Calculated properties

According to r2SCAN, tetragonal Zn2GeS4 (I-42m) (300 K) has a frequency at 50% cumulative lattice thermal conductivity of 47 1/cm and a frequency at 90% cumulative lattice thermal conductivity of 78 1/cm.
At the HSE06 level, a defect pair of a H interstitial and the Sb vacancy (H_i–V_Sb) in zinc-blende gallium antimonide (remark: v_Sb–H_i can rearrange into a lower defect) shows a metastable ε(+2/+1) − E_v of 0.41 eV, a metastable E_c − ε(+2/+1) of 0.35 eV, a metastable ε(+1/0) − E_v of 0.07 eV and a metastable donor ionization energy (+1/0) of 0.69 eV.
According to r2SCAN, tetragonal BiGaRh2Nb2 (I-42d) has a mean net atomic charge of Nb from Bader analysis of 1.30 e, a mean net atomic charge of Rh from Bader analysis of -1.29 e, a mean net atomic charge of Ga from Bader analysis of 0.12 e and a mean net atomic charge of Bi from Bader analysis of -0.15 e.
According to r2SCAN, amorphous Ti43Sr23Mg20Hf14 oxide (remark: a learned potential made the glass) has a zero-frequency dielectric constant of 16.513.
At the r2SCAN level, orthorhombic LiK3P2O7 (C2221) shows an electron band mass of 0.52 m0.
According to PBEsol, hexagonal Ni3Cu3Mo2 (P-6m2) ([0001], [11-20] shear strain component = +1.2%) has a calculated E_g of 0.00 eV.
According to r2SCAN, tetragonal CuPdTi4 (P4/mmm) has a D(E_F) of 0.43 per eV per atom.
At the r2SCAN+rVV10 level, tetragonal La9Sb5O5 (P4/n) shows a PDOS(E_F) of lanthanum 5d orbitals per eV per atom of La of 0.56, a PDOS(E_F) of lanthanum 4f orbitals per eV per atom of La of 0.066, a PDOS(E_F) of antimony 5s orbitals per eV per atom of Sb of 0.003, a PDOS(E_F) of antimony 5p orbitals per eV per atom of Sb of 0.064 and a PDOS(E_F) of oxygen 2p orbitals per eV per atom of O of 0.025.
According to r2SCAN+rVV10, tetragonal UP2S6 (P42/m) (600 K) has a lattice component of thermal conductivity (κ_l) of 1.1 W/(m·K), a monoisotopic lattice thermal conductivity of 1.1 W/(m·K), a κ_ph with boundary scattering for 100 nm grains of 0.82 W/(m·K), a lattice thermal diffusivity α_L of 0.70 mm²/s, a volumetric heat capacity at constant volume of 1.56 MJ/(m³ K) and a heat-capacity-weighted anharmonic phonon linewidth as a percentage of frequency of 4.7.
According to r2SCAN+rVV10, monoclinic ordered Ba0.5Sr0.5SbAs (Pm) has a per-atom electron population of the occupied Ba(5p) states of 6.0, a centre of gravity of the occupied Ba 5p states with respect to the Fermi energy of -13.55 eV, a per-atom electron population of the occupied Sb(5s) states of 1.8, a centre of gravity of the occupied Sb 5s states with respect to the Fermi energy of -8.93 eV, a per-atom electron population of the occupied Sb(5p) states of 3.7 and a centre of gravity of the occupied Sb 5p states with respect to the Fermi energy of -2.29 eV.
According to r2SCAN, monoclinic AgSrSbS3 (P21/m) has a nearest-neighbour Sb–S distance of 2.56 Å, a nearest-neighbour Ag–S distance of 2.60 Å and a nearest-neighbour Sr–S distance of 2.98 Å.
According to r2SCAN0, orthorhombic titanium oxybromide (Pmmn) has a calculated E_g of 3.43 eV. Experimentally, it has an optical gap of 2.0 eV (roughly, between 4 and 300 K, by optical transmittance, on a single crystal).